DFT results

crystal & symmetry & case & theory & remark & result & measured \\
\hline
GeSiO$_4$ & I-4, no. 82 & - & HSE & - & calculated E$_{gap}$ 6.80 eV & - \\
ZnH$_2$P$_2$O$_7$ & C2/c, no. 15 & - & r²SCAN & - & m$_h$* (∥ b) 4.5 m₀; m$_h$* (13° from a) 6.6 m₀; hole effective mass at 13 degrees from the direction perpendicular to the ab plane 15 m₀ & - \\
Sr6Te5Se & C2/m & - & r²SCAN+rVV10 & - & average Sr vibrational frequency ω$_{av}$ 108 cm⁻¹; average Te vibrational frequency ω$_{av}$ 92 cm⁻¹; average Se vibrational frequency ω$_{av}$ 109 cm⁻¹ & - \\
PbCdSSe & P6$_3$mc, no. 186 & at 1 GPa & rVV10 & - & min. optical phonon freq. at Γ (imag. as negative) 13.82 cm⁻¹ & - \\
SnGe$_2$As$_3$ & C2/m, no. 12 & - & r²SCAN+rVV10 & - & As 4s orbital occupancy per atom 1.7; DOS-weighted average of E − E$_{VBM}$ over occupied As 4s states -10.79 eV; As 4p orbital occupancy per atom 3.4; DOS-weighted average of E − E$_{VBM}$ over occupied As 4p states -3.32 eV & - \\
(100)-oriented BaLaMgRuO$_6$ surface & I-4, no. 82 & terminated by half a layer of O, with half a layer of O and BaLaMgRuO$_2$ beneath & r²SCAN & - & E$_{surf}$ 1.30 J/m2 & - \\
Y2Ni4GaSn3 & P-4m2 & - & r²SCAN & - & interband contribution to ε$_2$ at 0.5 eV 68; interband contribution to ε$_2$ at 0.75 eV 39; interband contribution to ε$_2$ at 1 eV 22; interband contribution to ε$_2$ at 1.25 eV 15; interband contribution to ε$_2$ at 1.5 eV 14; interband contribution to ε$_2$ at 2 eV 11 & - \\
AgCd$_2$GaSe$_2$S$_2$ & Cm, no. 8 & - & r²SCAN and r²SCAN+rVV10 & - & static k value 10.8 & - \\
B2 ScRh & Pm-3m, no. 221 & - & r²SCAN & - & mass per unit volume 7.42 g/cm³; decomposition energy (negative if stable) -132 meV atom⁻¹; cohesive energy (E$_{coh}$) 5.80 eV atom⁻¹; Fermi-level density of states 0.27 per eV per atom & - \\
BAl$_3$P$_3$As & Pm, no. 6 & - & MACE-MPA-0 (machine-learned potential) & - & atomic volume 19.3 Å³ per atom & - \\
vanadium(V) oxide & Cc, no. 9 & O$_{i}$ defect & DD-RSH-CAM & - & (3+/2+) charge transition level above the VBM 1.22 eV; (3+/2+) charge transition level below the CBM 3.00 eV; (2+/0) charge transition level above the VBM 2.93 eV; (2+/0) charge transition level below the CBM 1.29 eV; (0/2-) charge transition level above the VBM 3.13 eV; (0/2-) charge transition level below the CBM 1.08 eV & - \\
Tl2PuTa3O12 & R-3m & - & HSE & - & calculated E$_{gap}$ 2.42 eV & - \\
Ba$_4$RhAuZn$_2$ & P-6m2, no. 187 & - & r²SCAN & - & temperature coefficient of resistivity at room temperature 0.34 % per K; 77 K resistivity 16 uOhm cm; electrical resistivity ρ at room temperature of a 8 nm wire oriented along the most favourable of the three axes 89 uOhm cm; current-weighted electron mean free path at room temperature 7.1 nm; Drude relaxation time at room temperature 16 fs; electronic thermal conductivity from the Wiedemann–Franz law at room temperature 10 W m-1 K-1 & - \\
Cd3BeTe4 & I-42m & (001) surface & r²SCAN+rVV10 & - & E$_{surf}$ 0.53 J/m2 & - \\
Nb$_3$MoS$_5$Se$_3$ & P3m1, no. 156 & - & PBEsol+DMFT & - & largest long-lived d-shell local moment in the paramagnetic state 0.244 Bohr magnetons; largest instantaneous d-electron local moment 1.755 Bohr magnetons; quasiparticle mass renormalization 1.159 & - \\
MgCd2Se3 & P3m1 & - & GGA-PBEsol & - & min. optical phonon freq. at Γ (imag. as negative) 21.95 cm⁻¹; isotropic average of the lattice thermal conductivity tensor at room temperature 4.985 W m-1 K-1; in-plane (⊥ c) lattice thermal conductivity at room temperature 5.652 W m-1 K-1; average κ$_L$ at room temperature (isotopically pure) 5.109 W m-1 K-1 & - \\
Bi$_6$MnSe$_{10}$ & R-3m, no. 166 & at 300 K & r²SCAN+rVV10 & - & cutoff frequency for 50% of the phonon heat transport 38 cm⁻¹; cutoff frequency for 90% of the phonon heat transport 112 cm⁻¹ & - \\
Ba$_2$ScPt$_7$As$_3$ & I-4m2, no. 119 & - & r²SCAN & - & hyperbolic bandwidth 0.00 eV; average interband dielectric loss factor ε″ over the 800–2500 nm band 34 & - \\
CaP & P-62m & electrons & HSE06 + spin-orbit coupling & - & Seebeck coefficient (1e+18 cm⁻³ doping, 600 K) -597 μV/K; Seebeck coefficient (1e+19 cm⁻³ doping, 600 K) -401 μV/K; Seebeck coefficient (1e+20 cm⁻³ doping, 600 K) -225 μV/K; Seebeck coefficient (1e+21 cm⁻³ doping, 600 K) -103 μV/K & - \\
bismuth telluride & C2/m, no. 12 & - & vdW-DF2 & - & modulus of rigidity (Hill average) 9.75 GPa; Hill Young's modulus E$_H$ 25.39 GPa; Poisson's ratio ν$_H$ in the Hill approximation 0.302 & Bi2Te3 (R-3m): shear modulus 18 GPa (polycrystal, 300 K, resonant ultrasound), Young's modulus 32.4 GPa (single crystal, bulk, nanoindentation) \\
wurtzite zinc oxide & P6$_3$mc, no. 186 & Sn$_{Zn}$–H$_{i}$ complex & HSE & shallow levels aren't counted & lowest stable net charge 1 e & - \\
chromium monogermanide & P2$_1$3, no. 198 & at 300 K & r²SCAN & - & third-order anharmonic force in classically sampled thermal configurations as a percent of the harmonic force 20; % of heat-carrying phonon scattering from 4ph processes 6; coherence contribution to lattice thermal conductivity in percent 4 & - \\
C18H14O4S3 & P21 & - & r²SCAN+rVV10 shifted to the HSE06 gap & - & absorption threshold for vertical transitions at α = 1 μm⁻¹ 3.48 eV; calculated E$_{onset}$ − E$_g$ 0.04 eV; absorption threshold for vertical transitions at α = 10 μm⁻¹ 3.73 eV; direct absorption coefficient at 589 nm 0.00 per μm; photovoltaic efficiency limit of a 0.5 μm film from direct optical transitions 1.3 % & - \\
HfMoN & P4/nmm, no. 129 & - & r²SCAN & - & V$_{zz}$ at the Hf nucleus 0.36 ×10²¹ V/m²; η$_Q$(Hf) 0.00; Hf quadrupolar coupling constant C$_Q$ (absolute value) 29.2 MHz; highest-frequency Hf NQR line 6.26 MHz; V$_{zz}$ at the Mo nucleus 3.01 ×10²¹ V/m²; η$_Q$(Mo) 0.00 & - \\
Al$_{0.67}$Si$_{0.17}$La$_{0.16}$O$_{1.59}$ glass & - & - & r²SCAN+rVV10 & a learned potential made the glass & mass density ρ$_m$ 3.680 g/cm³; Young's modulus 111.126 GPa; average number of nearest neighbors per cation 4.831; bond length averaged over all bonds 1.955 angstrom; energy of formation -3.282 eV atom⁻¹ & - \\
Hg$_3$TeSe$_2$ & Cc, no. 9 & hole transport & r²SCAN + spin-orbit coupling & The undoped crystal's own electrons and holes change the coefficient by 10 μV/K or more up to 10¹⁹ per cm³ at 300 K, up to 10²⁰ at 600 K and up to 10²⁰ at 900 K, and the second set's often at heavier doping and lower temperature too. Those values, of which some even have their sign reversed, hang on the gap, and on giving electrons and holes the same relaxation time. r2SCAN can close a real gap. HSE06 gives these bands a gap of 0.01 eV & maximum power factor per unit relaxation time (PF/τ) at room temperature 4.9 ×10¹⁰ W/(m K² s); maximum power factor per unit relaxation time (PF/τ) at 600 K 17 ×10¹⁰ W/(m K² s); maximum power factor per unit relaxation time (PF/τ) at 900 K 31 ×10¹⁰ W/(m K² s) & - \\
LiSn$_2$As$_2$ & R-3m, no. 166 & - & BEEF-vdW & - & atomic volume 25.0 Å³ per atom & - \\
Pd12PtZn3 & P4/mmm & - & r²SCAN & - & abs. cross section per particle volume (small sphere in water, 400–700 nm) 17 μm²/μm³; abs. cross section per particle volume (small sphere in water, 700–1350 nm) 3.3 μm²/μm³ & - \\
B2 ruthenium aluminide & - & - & OFR2 & - & atomic volume 13.2 Å³ per atom & volume 13.39 Å³/atom (diffraction) \\
CrAl & P4/nmm, no. 129 & - & r²SCAN & - & interband contribution to ε$_2$ at 0.5 eV 4.8; interband contribution to ε$_2$ at 0.75 eV 7.1; interband contribution to ε$_2$ at 1 eV 10; interband contribution to ε$_2$ at 1.25 eV 22; interband contribution to ε$_2$ at 1.5 eV 24; interband contribution to ε$_2$ at 2 eV 23 & - \\
ZrTi$_2$V$_6$ & C2/m, no. 12 & - & SOGGA11 & - & atomic volume 16.0 Å³ per atom & - \\
SrMgSbF & P4/nmm & - & r²SCAN & - & density of states effective mass for electrons 0.35 m₀; CB effective density of states at room temperature 5.3e+18 cm⁻³; energy separation to the next conduction band 0.90 eV; m$_h$ 0.54 m₀; hole DOS mass m$_{dh}$ 6.2 m₀; 300 K effective density of valence-band states N$_V$ 3.9e+20 cm⁻³ & - \\